{"formula": "orthorhombic TiNb3Ga2", "sg": "Cmmm", "xc": "r²SCAN", "optical absorption per unit volume of a small spherical particle in water between 400 and 700 nm [μm²/μm³]": 12, "optical absorption per unit volume of a small spherical particle in water between 700 and 1350 nm [μm²/μm³]": 4.3}
{"formula": "Sn3Se2Cl2", "sg": "C2/m", "xc": "r²SCAN+rVV10", "average Bader volume of Sn [Å³]": 23.5, "average Bader volume of Se [Å³]": 33.2, "average Bader volume of Cl [Å³]": 30.8}
{"formula": "BiSb3Se4Te2", "case": "As_Te center (next to 1 Bi and 5 Sb) in a sheet, sublattice concentration 1/4", "xc": "GGA-PBEsol", "vacuum work function [eV]": 5.48}
{"formula": "tetragonal VPdNi2Ge2", "sg": "P4mm", "case": "external pressure of 15 GPa", "xc": "HSE", "lowest Γ-point phonon frequency excluding acoustic modes (imaginary reported as negative) [1/cm]": 110.9}
{"formula": "interface of Ge with Al0.9375Ga0.0625As0.9375Sb0.0625 on Ge(110)", "xc": "HSE06 + SOC", "remark": "this method failed a lab check: barrier for electrons", "electron barrier from Ge into Al0.9375Ga0.0625As0.9375Sb0.0625 [eV]": -0.002}
{"formula": "ZnBe2Si3N6", "sg": "Pm", "xc": "DD-RSH-CAM with spin-orbit coupling", "computed difference between the lowest direct and fundamental band gaps (E_dir − E_g) in DD-RSH-CAM [eV]": 0.24}
{"formula": "cubic Hf3PTe3", "sg": "I4132", "xc": "r²SCAN", "V/N [Å³/atom]": 24.6}
{"formula": "trigonal GaSiAsS", "sg": "P3m1", "xc": "r²SCAN+rVV10", "dE_g/dP [meV/GPa]": -326, "computed derivative of the band gap with respect to ln V [eV]": 8.21, "bulk modulus under hydrostatic loading [GPa]": 25.2}
{"formula": "trigonal BaSrAg2As2", "sg": "P-3m1", "xc": "r²SCAN + SOC", "remark": "The undoped crystal's own electrons and holes change the coefficient by 10 μV/K or more up to 10¹⁸ per cm³ at 600 K and up to 10¹⁹ at 900 K, and the second set's often at heavier doping and lower temperature too. Those values hang on the gap, and on giving electrons and holes the same relaxation time. r2SCAN usually makes a gap too narrow. HSE06 gives these bands a gap of 0.52 eV", "intrinsic carrier conc. (T = 300 K) [cm^-3]": 6.7e+15, "intrinsic carrier conc. (T = 600 K) [cm^-3]": 8.7e+17, "intrinsic carrier conc. (T = 900 K) [cm^-3]": 6.6e+18}
{"formula": "tetragonal Ca2CrO3I", "sg": "P4/nmm", "xc": "r²SCAN+rVV10", "single-crystal elastic constant C33 [GPa]": 51.52, "single-crystal elastic constant C44 [GPa]": 19.58, "largest local magnetic moment (spin contribution) [μ_B]": 2.414, "orbital magnetic moment μ_L of the most magnetic species [μ_B]": -0.021, "ν_VRH": 0.233}
{"formula": "cubic Sc2OsIr", "sg": "Fm-3m", "xc": "phonons alone in r²SCAN, at 300 K", "electron λ_mfp (300 K, r2SCAN) [nm]": 28.1}
{"formula": "rhombohedral K2LiAlF6", "sg": "R-3m", "xc": "r²SCAN", "electric field gradient V_zz at Li [×10²¹ V/m²]": 0.065, "η of the EFG at Li": 0.00, "size of the Li NMR quadrupolar coupling C_Q [MHz]": 0.063, "maximum lithium nuclear quadrupole resonance (NQR) frequency [MHz]": 0.032}
{"formula": "tetragonal GaB2N2P", "sg": "I-4m2", "case": "external pressure of 3 GPa", "xc": "M08-HX", "computed E_g^dir [eV]": 4.631}
{"formula": "monoclinic Rb2LaYS4", "sg": "P2/m", "xc": "r²SCAN+rVV10", "energy above the convex hull [meV atom⁻¹]": 11, "cohesive energy (E_coh) [eV/atom]": 4.99, "density [g/cc]": 3.81}
{"formula": "orthorhombic VRu3Ir2(0 2 1) surface", "sg": "Cmcm", "xc": "r²SCAN", "vacuum work function [eV]": 4.99}
{"formula": "RhIrZnGe", "sg": "F-43m", "xc": "r²SCAN", "average Bader volume of Rh [Å³]": 15.2, "average Bader volume of Ir [Å³]": 17.9, "average Bader volume of Zn [Å³]": 9.7, "average Bader volume of Ge [Å³]": 11.8}
{"formula": "tetragonal Sr2FeAlO6", "sg": "P4/mmm", "case": "temperature: 600 K", "xc": "r²SCAN+U", "remark": "metallic, and in good metals electrons carry most of the heat; the lattice part leaves out scattering by electrons, so may be too high", "lattice component of thermal conductivity (κ_l) [W/(m K)]": 3.8, "isotopically pure lattice thermal conductivity [W/(m K)]": 3.8, "lattice thermal conductivity including grain-boundary scattering (100 nm grains) [W/(m K)]": 3.3, "thermal diffusivity α (lattice only) [mm²/s]": 1.1, "heat capacity at constant volume (C_v) [MJ/(m³ K)]": 3.53, "heat-capacity-weighted anharmonic phonon linewidth as a percentage of frequency": 5.6}
{"formula": "HfS2 on TeO2", "xc": "HSE06 with r²SCAN's spin-orbit shift", "computed band gap of TeO2 [eV]": 3.67, "computed band gap of HfS2 [eV]": 2.01}
{"formula": "monoclinic MoAs2", "sg": "C2/m", "xc": "r²SCAN", "partial DOS of Mo 4d states at E_F per eV and Mo atom": 0.59, "partial DOS of As 4s states at E_F per eV and As atom": 0.027, "partial DOS of As 4p states at E_F per eV and As atom": 0.13}
{"formula": "orthorhombic Ca5Mg3C16", "sg": "Fmmm", "xc": "r²SCAN", "average electron effective mass [m_0]": 0.49}
{"formula": "hexagonal AlSb", "sg": "P63/mmc", "xc": "DFT-LDA", "lowest Γ-point phonon frequency excluding acoustic modes (imaginary reported as negative) [1/cm]": 104.6}
{"formula": "non-crystalline LaSiOxNy (La:Si = 59:41, O:N = 76:24)", "xc": "HSE", "remark": "a learned potential made the glass", "computed band gap (tail states included) [eV]": 4.182}
{"formula": "orthorhombic La4NiTi2N7", "sg": "Immm", "xc": "r²SCAN", "formation energy per atom [eV/atom]": -1.54}
{"formula": "CsSnCl3", "sg": "R3c", "xc": "HSE", "computed min. direct gap [eV]": 3.47, "experiment": "CsSnCl3 (cubic perovskite, Pm-3m): band gap 2.83 eV (powder, 300 K, UV-visible diffuse reflectance)"}
{"formula": "hexagonal Sr3SbBO3", "sg": "P63/mmc", "xc": "r²SCAN", "root-mean-square displacement of strontium along the c axis at 298 K [Å]": 0.092, "u_rms,⊥c(Sr, 298 K) [Å]": 0.090, "root-mean-square displacement of antimony along the c axis at 298 K [Å]": 0.085, "u_rms,⊥c(Sb, 298 K) [Å]": 0.095, "root-mean-square displacement of boron along the c axis at 298 K [Å]": 0.092, "u_rms,⊥c(B, 298 K) [Å]": 0.072}
{"formula": "orthorhombic MoNi3P2", "sg": "Pmc21", "xc": "r²SCAN", "average QTAIM charge of Mo [e]": 0.85, "average QTAIM charge of Ni [e]": 0.14, "average QTAIM charge of P [e]": -0.63}
{"formula": "Hf2CrMn3", "sg": "R-3m", "case": "+2.4% biaxial strain in the (10-10) plane", "xc": "PBEsol+DMFT", "maximum dynamically screened moment of a d shell in the paramagnetic state [μ_B]": 0.793, "largest instantaneous d-shell moment m_inst [μ_B]": 2.194, "m*/m_band": 1.705}
{"formula": "monoclinic Rb2AuF6", "sg": "C2/m", "xc": "r²SCAN", "average QTAIM charge of Rb [e]": 0.92, "average QTAIM charge of Au [e]": 1.86, "average QTAIM charge of F [e]": -0.62}
{"formula": "tetragonal K2TeO4", "sg": "I4/mmm", "case": "at the lattice parameters of Rb2TeO4", "xc": "GGA-PBEsol", "Debye temperature Θ_D from the average sound velocity [K]": 345.9}
{"formula": "tetragonal KTcF8", "sg": "P4/nmm", "xc": "r²SCAN", "size of the Tc NMR quadrupolar coupling C_Q [MHz]": 31.7, "maximum technetium nuclear quadrupole resonance (NQR) frequency [MHz]": 5.28}
{"formula": "tetragonal Fe3Rh4Si", "sg": "I4/mmm", "xc": "PET-OMat-S (machine-learned potential)", "V/N [Å³/atom]": 13.3}
{"formula": "trigonal BaCa2O3", "sg": "P-3m1", "xc": "r²SCAN", "computed VBM–CBM gap [eV]": 2.89}